Measured properties

[experimental] LuCoGa5 (HoCoGa5-type tetragonal, P4/mmm, Z = 1, single crystal): volume of the conventional unit cell = 117.6 Å³
[experimental] Ba2YNbO6 (Fm-3m, Z = 4, 295 K, powder XRD): volume of the conventional unit cell = 600 Å³
[experimental] Fe3Ge (P63/mmc, 8 atoms per cell): volume of the conventional unit cell = 98.01 Å³
[experimental] SnBi6Te10 (R-3m, hexagonal axes, 51 atoms per cell, powder X-ray diffraction): volume of the conventional unit cell = 1704 Å³
[experimental] SiO2 (P41212, 12 atoms per cell, single crystal, 295 K, single-crystal X-ray diffraction): volume of the conventional unit cell = 171.1 Å³
[experimental] LuNiGe2 (Immm, 32 atoms per cell, 293 K, diffraction): volume of the conventional unit cell = 542.3 Å³
[experimental] Mn7SiO12 (I41/acd, 160 atoms per cell, diffraction): volume of the conventional unit cell = 1652 Å³
[experimental] CrSb (NiAs type, P63/mmc, Z = 2): volume of the conventional unit cell = 80.02 Å³
[experimental] Ca3NbGa3(SiO7)2 (P321, Z = 1, single crystal, single-crystal X-ray diffraction): volume of the conventional unit cell = 282.7 Å³
[experimental] LiNiO2 (O3 layered, rhombohedral, R-3m, hexagonal axes, Z = 3): volume of the conventional unit cell = 102.7 Å³
[experimental] HgCN5H2 (P21/c, 36 atoms per cell, 298 K, diffraction): volume of the conventional unit cell = 436.9 Å³
[experimental] Mn5Ge3 (P63/mcm, 16 atoms per cell, polycrystal): volume of the conventional unit cell = 224.4 Å³
[experimental] SbMo2S2 (P21/m, 10 atoms per cell, diffraction): volume of the conventional unit cell = 186.8 Å³
[experimental] CdIn2O4 (spinel, Fd-3m, 56 atoms per cell): volume of the conventional unit cell = 757.3 Å³
[experimental] C7H3ClF2O (P-1, 28 atoms per cell, 90 K, diffraction): volume of the conventional unit cell = 337.8 Å³
[experimental] AgO (I41/a, 32 atoms per cell, diffraction): volume of the conventional unit cell = 425.9 Å³
[experimental] NdMg2Cu9 (hexagonal, ordered CeNi3-derived, P63/mmc, Z = 2, 300 K, powder x-ray diffraction): volume of the conventional unit cell = 356.5 Å³
[experimental] LuBO3 (R-3c, hexagonal axes, 30 atoms per cell, powder diffraction): volume of the conventional unit cell = 339 Å³
[experimental] NbIr (P4/mmm, Z = 1, diffraction): volume of the conventional unit cell = 31.32 Å³
[experimental] LiCoO2 (layered, R-3m, hexagonal axes, 12 atoms per cell): volume of the conventional unit cell = 96.83 Å³
[experimental] C7H10OS4Si (P-1, 46 atoms per cell, 296 K, diffraction): volume of the conventional unit cell = 579.3 Å³
[experimental] Lu2Fe3Si5 (Sc2Fe3Si5 type, P4/mnc, Z = 4): volume of the conventional unit cell = 574.7 Å³
[experimental] PuTe (Fm-3m, Z = 4, diffraction): volume of the conventional unit cell = 236.4 Å³
[experimental] Ga3Pr5 (Ba5Si3 type, P4/ncc, 32 atoms per cell): volume of the conventional unit cell = 913.9 Å³
[experimental] NdCo2Si2 (I4/mmm, 10 atoms per cell, diffraction): volume of the conventional unit cell = 155.4 Å³
[experimental] Sb4Br2O5 (P21/c, 22 atoms per cell, 293 K, diffraction): volume of the conventional unit cell = 453.3 Å³
[experimental] CsNdO2 (P63/mmc, Z = 2, diffraction): volume of the conventional unit cell = 160.2 Å³
[experimental] Fe2Mo4C (Fd-3m, Z = 16): volume of the conventional unit cell = 1428 Å³
[experimental] LiZnPO4 (R3, hexagonal axes, 126 atoms per cell, 293 K, diffraction): volume of the conventional unit cell = 1463 Å³
[experimental] NdPtSb (modified CaIn2-type, P63mc, Z = 2): volume of the conventional unit cell = 140 Å³
[experimental] Ag2CoGaF7 (Imma, Z = 4, powder): volume of the conventional unit cell = 581.1 Å³
[experimental] Si2H6C3Cl4 (P-1, Z = 2, 293 K, diffraction): volume of the conventional unit cell = 477 Å³